Values from experiment

ThGe (NaCl type, Fm-3m, 8 atoms per cell) | experimental | unit cell volume 221 Å³
Co2MnSn (Cu2MnAl type, Fm-3m, Z = 4) | experimental | unit cell volume 216.3 Å³
Rb2Mo6S6 (Tl2Mo6Se6 type, P63/m, Z = 1, powder, X-ray diffraction) | experimental | unit cell volume 306.6 Å³
MgNi2H3 (Cmce, 24 atoms per cell) | experimental | unit cell volume 189.1 Å³
Ag2Hg7P8Br6 (C2/m, Z = 2, 173 K, diffraction) | experimental | unit cell volume 1118 Å³
TiCdO3 (Pna21, Z = 4, diffraction) | experimental | unit cell volume 220.6 Å³
Cr3PdN (Pm-3m, Z = 1, experimental column of Table 9.1) | experimental | unit cell volume 58.82 Å³
NaPrTe2 (alpha-NaFeO2 type, rhombohedral, R-3m, hexagonal axes, Z = 3, 300 K, synchrotron powder XRD) | experimental | unit cell volume 399.6 Å³